With DFT-PBEsol, we obtain for argyrodite-type Ag7AsS6 a formation energy of -0.07 eV per atom. In the lab, it shows a formation enthalpy of -201.9 kJ/mol, or -0.1495 eV/atom (powder, 298 K, EMF with solid electrolyte).
Calculations on the 119Sn Mössbauer spectrum of CaSn3Se4 (space group Cmmm) with r2SCAN+rVV10 yield a mean isomer shift against CaSnO3 or SnO2 of 3.81 mm/s.
Calculations on Hg2SnS2Br2 (space group P21/c, no. 14) with r2SCAN+rVV10 yield an energy above hull of 8 meV/atom, a cohesive energy of 2.51 eV/atom, a density of 6.34 g/cm³ and a formation energy with spin-orbit coupling of -0.496 eV/atom.
With DFT-r2SCAN, we obtain for CaMg8Cu4 (space group I4/mmm, no. 139) a mean Bader charge (Ca) of 1.30 e, a mean Bader charge (Mg) of 1.20 e and a mean Bader charge (Cu) of -2.71 e.
With r2SCAN+rVV10, we obtain for C28H22Cl2CuN6O2S2 (space group P-1, no. 2) an electrons per atom (filled shells, N 2p) of 3.4, a band centre from the valence band top (filled shells, N 2p) of -5.11 eV, an electrons per atom (filled shells, H 1s) of 0.7, a band centre from the valence band top (filled shells, H 1s) of -5.95 eV, an electrons per atom (filled shells, S 3p) of 3.6 and a band centre from the valence band top (filled shells, S 3p) of -4.06 eV.
With DFT-r2SCAN, we obtain for K(HF)(H2PO4) (space group P21/c) an electron density of states mass of 0.53 m_e, an effective density of conduction states at 300 K of 9.7e+18 per cm³, a distance to the next conduction band of 1.62 eV, a hole density of states mass of 35 m_e, an effective density of valence states at 300 K of 5.2e+21 per cm³ and a distance to the next valence band of 0.00 eV.
Calculations on Hf0.5Lu0.39Si0.11O0.77N0.69 glass with r2SCAN+rVV10 (remark: a learned potential made the glass) yield a density of 9.15 g/cm³.
Calculations on TiSe3 (space group P21/m) with HSE06+SOC yield a undoped Seebeck coefficient with scattering by density of states (600 K) of 52 μV/K.
With DFT-r2SCAN, we obtain for Ta2Ru3 (space group I4/mmm, no. 139) a states at Fermi level with spin-orbit coupling of 0.50 per eV per atom and a cohesive energy with spin-orbit coupling of 6.98 eV/atom.
With DFT-r2SCAN, we obtain for YPtIn (space group P-62m, no. 189) a states at Fermi level with spin-orbit coupling of 0.69 per eV per atom.
Calculations on C16H16CaO5S (space group Cmc21, no. 36) with r2SCAN+rVV10 yield a quadrupole coupling size (S) of 34.2 MHz and a highest NQR line (S) of 17.6 MHz.
With DFT-HSE06, we obtain for MgInGaO4 (space group Imma, no. 74) a calculated band gap of 3.69 eV.
With DFT-r2SCAN, we obtain for Mg2VN3 (space group C2/c, no. 15) a hole mass (at 6° from c) of 0.34 m_e, a hole mass (at 6° from the normal to the bc plane) of 0.58 m_e and a hole mass (along b) of 1.1 m_e.
With r2SCAN+rVV10, we obtain for Mg2SnBr6 (space group P-31m, no. 162) a mean Bader basin volume (Mg) of 6.0 Å³, a mean Bader basin volume (Sn) of 22.9 Å³ and a mean Bader basin volume (Br) of 37.8 Å³.
With DFT-r2SCAN, we obtain for amorphous Si56H35O9 at 1.844 g/cm³ (remark: a learned potential made the glass) a static dielectric constant of 8.322.
Calculations on Cu2S (space group Pn-3m) with DFT-HSE06 (remark: without LO-TO splitting) yield a highest zone-center phonon frequency of 417 cm⁻¹.
Calculations on NiPtSi2 (space group P4mm, no. 99) with DFT-r2SCAN yield a reflectance (450 nm) of 51 %, a reflectance (550 nm) of 53 %, a reflectance (633 nm) of 49 % and a reflectance (650 nm) of 48 %.
With DFT-r2SCAN, we obtain for CrCo5As (space group P4/mmm, no. 123) a mean Bader charge (Cr) of 0.77 e, a mean Bader charge (Co) of -0.06 e and a mean Bader charge (As) of -0.45 e.
Calculations on BaAs3 (space group C2/m) (+1.6% biaxial strain in the (001) plane, other dimensions held) with DFT-r2SCAN (remark: without LO-TO splitting) yield a highest zone-center phonon frequency of 247 cm⁻¹.
With r2SCAN+DMFT at 600 K with J = 0.1 eV and no U on the anions, we obtain for YTi3O6 (space group Ia-3) (j: 0.1, double counting: following, bands: r2scan, kelvin: 600, wavelength: 633) (remark: as a metal, which may be false) a paramagnet's gap in DMFT's optics of 0.0 eV, a reflectance at 633 nm by DMFT of 9 %, an absorption coefficient at 633 nm by DMFT of 10.4 per μm, a weight of the conductivity under 0.5 eV by DMFT, as a share of the bands' of 43 %, a solar absorptance of a metal's flat surface by DMFT of 82 % and a daylight transmittance of a metal's 10 nm film by DMFT of 85 %.
Calculations on BaAuGa (space group P63/mmc, no. 194) with DFT-r2SCAN yield a net magnetic moment of 0.00 μB per atom.
With DFT-r2SCAN, we obtain for Hf2GaN (space group R-3m, no. 166) a nearest neighbours (Hf–N) of 2.24 Å and a nearest neighbours (Hf–Ga) of 2.87 Å.
With DFT-HSE06, we obtain for Ba3MgTa2O9 (space group P-3m1, no. 164) a calculated band gap of 4.88 eV.
Calculations on Na2CeBiS4 (space group P2/m) with DFT-r2SCAN yield an electron density of states mass of 0.65 m_e, an effective density of conduction states at 300 K of 1.3e+19 per cm³, a distance to the next conduction band of its spin of 0.41 eV, a distance to the conduction bottom of the other spin of 0.02 eV, a hole density of states mass of 16 m_e and an effective density of valence states at 300 K of 1.5e+21 per cm³.